DFT results

Compound & Space group & System & Theory & Remark & Result & expt. \\
\hline
ThGe (100) grown on Ag (100) & - & - & r2SCAN+rVV10 & - & work of separation (WoS) 1.82 J m⁻²; minimum distance across the interface d$_{min}$ 2.53 Å; work function difference (ThGe minus Ag) -0.46 eV & - \\
Co7 H1 & R$\bar{3}$m & double counting: fixed, kelvin: 600 & PBEsol+DMFT at 600 K with a fixed double counting, paramagnetic & - & E$_{g}$ (DMFT, paramagnetic) 0.0 eV; DMFT mass renormalization 2.10; DMFT electronic specific heat coefficient per formula unit 97.6 mJ/(mol K²); largest dynamically screened local magnetic moment along a single axis in the paramagnetic phase (DMFT) 0.80 μB; highest DMFT-calculated instantaneous local moment along the quantization axis 1.63 μB & - \\
amorphous silicon aluminum calcium oxynitride (Si$_{0.64}$Al$_{0.27}$Ca$_{0.09}$O$_{1.226}$N$_{0.366}$) & - & - & r2SCAN+rVV10 & a learned potential made the glass; this method failed its lab check; its conductivities tend to be low & k$_{AF}$ (T = 600 K) 1.27 W/(m·K) & - \\
zincblende SiGe & - & Sb$_{Si}$-V$_{Ge}$, modeled as an ordered alloy & HSE06 hybrid DFT & Sb_Si–v_Ge(0) can rearrange into a lower defect; Sb_Si–v_Ge(-1) can rearrange into a lower defect; Sb_Si–v_Ge can rearrange into a lower defect & trap level E$_{t}$ − E$_{v}$ (0/-) 0.31 eV; trap depth E$_{c}$ − E$_{t}$ (0/-) 0.79 eV & - \\
Ag1 Pt2 S4 & I4$_{1}$/amd & Cl$_{S}$, substitution level 1/16 & PET-OMAD-S (machine-learned potential) & - & substitution energy 0.70 eV & - \\
At1 Sb5 Sr8 & I$\bar{4}$ & - & r2SCAN+rVV10 & - & number of electrons in occupied 5s states per Sb atom 1.8; antimony 5s band centre (filled states only, valence band top at zero) -8.09 eV; number of electrons in occupied 5p states per Sb atom 5.0; antimony 5p band centre (filled states only, valence band top at zero) -1.21 eV; number of electrons in occupied 6p states per At atom 5.6; astatine 6p band centre (filled states only, valence band top at zero) -4.39 eV & - \\
O8 Ta1 Ti3 & P2 & - & r2SCAN meta-GGA & - & hull distance 7 meV per atom; cohesion energy 6.97 eV atom⁻¹; mass density 5.87 g/cm^3; E$_{form}$ (SOC) -3.237 eV atom⁻¹ & - \\
MgVAsO6 & P-31c & - & r2SCAN meta-GGA & - & modulus of elasticity in shear 72.9 GPa; Young modulus 187 GPa; negative ratio of transverse to axial strain 0.28; mass density 4.49 g/cm^3; B 135 GPa; A$_{U}$ 0.58 & - \\
Ba2 Be2 P4 U1 & C2/m & - & r2SCAN meta-GGA & - & Ba-site V$_{zz}$ -5.06 ×10²¹ V/m²; electric field gradient asymmetry η at the barium nucleus 0.07; absolute value of the nuclear quadrupole coupling constant of barium 28.9 MHz; highest-frequency Ba NQR line 14.5 MHz; Be-site V$_{zz}$ 0.09 ×10²¹ V/m²; electric field gradient asymmetry η at the beryllium nucleus 0.86 & - \\
As2 Mg1 Sr2 & Cmc2$_{1}$ & H$_{i}$ & HSE06 hybrid DFT & - & trap level E$_{t}$ − E$_{v}$ (+/-) 0.88 eV; trap depth E$_{c}$ − E$_{t}$ (+/-) 0.97 eV & - \\
Mg1 O6 W1 Zr1 & P4$_{2}$nm & - & r2SCAN meta-GGA & - & most intense Raman peak 860 cm^-1; integrated intensity of the strongest Raman line as a percentage of the total 20; scattering efficiency of the most intense Raman band 190 ×10⁻⁹ per cm per sr; total Raman scattering efficiency 930 ×10⁻⁹ per cm per sr; mean ε$_{∞}$ 4.86 & - \\
B4 Rh2 Ta1 & Immm & under uniaxial strain of -1.5% in the [001] direction & SOGGA11 & - & average volume per atom 9.6 Å^3/atom & - \\
Al2 Ca1 O10 Si3 & Cc & - & HSE06 hybrid DFT & - & calculated E$_{g}$ 6.49 eV & - \\
Fe1 Ga2 Pd1 & P4/mmm & - & r2SCAN meta-GGA & - & ρλ along the worst axis 34.4 ×10⁻¹⁶ Ω m² & - \\
SRO & R$\bar{3}$c & - & r2SCAN meta-GGA & - & net magnetic moment μ 0.40 μB per atom & SrRuO3 (orthorhombic perovskite, Pnma): saturation moment per atom = 0.32 μB (single crystal, magnetization) \\
MgZn2(AsO4)2 & P21/c & N on O's site, site 4e at 0.21 0.57 0.14, in the growth that favours it most & r2SCAN with HSE06 band edges & further charges may be stable & E$_{form}$ (E$_{F}$ at midgap) 3.71 eV & - \\
Ge5 Se2 Sn3 Te6 & Cm & neutral V$_{Sn}$ (site 3 of 3), 48-atom supercell & N12 & - & calculated largest energy gap near the Fermi level 0.395 eV; calculated energy separation between the highest filled and lowest empty states 0.000 eV & - \\
LuScGa4S8 & C2/m & - & PET-MAD-S 1.6 (machine-learned potential) & - & shear modulus (VRH average) 27.33 GPa; Hill-averaged Young's modulus 72.61 GPa; ν$_{H}$ 0.328; longitudinal sound velocity v$_{l}$ (polycrystalline) 4.969 km s⁻¹; S-wave velocity of the polycrystalline material 2.512 km s⁻¹; Debye temperature (elastic) 305.4 K & - \\
Mg1 Ni3 Sc2 & P4/mmm & - & r2SCAN meta-GGA & - & reflectance at 450 nm 39 %; reflectance at 550 nm 40 %; reflectance at 633 nm 48 %; reflectance at 650 nm 50 % & - \\
Pt2In2O7 & Fd-3m & holes & HSE06 + spin-orbit coupling & - & thermoelectric power (TEP) at 600 K with doping of 1e+18 per cubic centimetre 693 μV K⁻¹; thermoelectric power (TEP) at 600 K with doping of 1e+19 per cubic centimetre 495 μV K⁻¹; thermoelectric power (TEP) at 600 K with doping of 1e+20 per cubic centimetre 301 μV K⁻¹; thermoelectric power (TEP) at 600 K with doping of 1e+21 per cubic centimetre 137 μV K⁻¹ & - \\
Ag1 Al8 Sc2 & P4/mmm & - & r2SCAN meta-GGA & - & calculated E$_{g}$ 0.00 eV & - \\
Ag1 Cu3 In4 Te8 & P1 & negative charge carriers (e⁻) & HSE06 + spin-orbit coupling & - & thermoelectric power (TEP) at 600 K with doping of 1e+18 per cubic centimetre -272 μV K⁻¹; thermoelectric power (TEP) at 600 K with doping of 1e+19 per cubic centimetre -118 μV K⁻¹; thermoelectric power (TEP) at 600 K with doping of 1e+20 per cubic centimetre -90 μV K⁻¹ & - \\
LiMgAs & F-43m & Ge on As's site & the study of a defect in DD-RSH-CAM (with r2SCAN+rVV10's lattice and size correction) & - & DD-RSH-CAM donor transition level below the conduction band minimum 1.81 eV; defect acceptor ionization energy E$_{A}$ − E$_{V}$ from DD-RSH-CAM 0.76 eV; depth of the deepest CTL from the closest band edge (DD-RSH-CAM functional) 0.76 eV & - \\
Al1 Ga1 Te3 & Cc & H$_{i}$, growth conditions giving the lowest defect formation energy & r2SCAN+rVV10 with HSE06 band edges & - & formation energy at the VBM for charge state +1 0.73 eV; formation energy at the VBM for charge state -1 2.15 eV; formation energy at the VBM for charge state -2 4.30 eV & - \\
Cu2 Ge1 S2 Se1 & Imm2 & - & r2SCAN+D3(BJ)-ATM & - & formation energy -0.42 eV atom⁻¹ & - \\
Pd(111) on ZrO2(210) (polar orthorhombic hafnia structure) & - & - & r2SCAN+rVV10 with HSE06 band edges & - & Schottky barrier height for electrons 2.77 eV & - \\
L12 CrPt$_{3}$ & - & - & r2SCAN+rVV10 & the magnetic order is undecided & maximum local magnetic moment 3.04 μB; saturation magnetisation μ_0M_s 0.58 T; spin polarization ratio at the Fermi energy (absolute value) 55 %; lowest energy among non-FM spin configurations, referenced to FM 2 meV per magnetic atom & ordered moment = 2.22 μB (for Cr, 300 K, ordered alloy), net moment = 0.63 μB/atom (from the magnetisation, on an annealed alloy) \\
Au2 Cu3 Zn4 & C2/m & - & r2SCAN meta-GGA & - & reflectance at 450 nm 59 %; reflectance at 550 nm 64 %; reflectance at 633 nm 78 %; reflectance at 650 nm 81 % & - \\
amorphous Ge–Te–Se–S (16 at.% Ge, 42 at.% Te, 29 at.% Se and 13 at.% S) & - & - & r2SCAN+rVV10 & a learned potential made the glass; this method failed its lab check; its conductivities tend to be low & harmonic Allen-Feldman heat conductivity at 300 K 0.124 W/(m·K); thermal diffusivity α at 300 K 0.103 mm²/s & - \\
2H-WS2 & P63/mmc & interstitial Zn & r2SCAN+rVV10 with HSE06 band edges & further charges may be stable & trap level E$_{t}$ − E$_{v}$ (2+/+) 0.50 eV; trap depth E$_{c}$ − E$_{t}$ (2+/+) 1.08 eV; trap level E$_{t}$ − E$_{v}$ (+/0) 0.86 eV; trap depth E$_{c}$ − E$_{t}$ (+/0) 0.71 eV & - \\
LiZn(CO$_{3}$)(OH) & Pmn2$_{1}$ & Li$_{i}$, growth conditions giving the lowest defect formation energy & r2SCAN with HSE06 band edges & further charges may be stable & E$_{form}$ (E$_{F}$ at midgap) 1.46 eV & - \\
MnAlCrO$_{4}$ spinel & Imma & - & r2SCAN+U & - & second-order elastic constant C$_{44}$ 103 GPa; second-order elastic constant C$_{55}$ 110 GPa; second-order elastic constant C$_{66}$ 51.4 GPa & - \\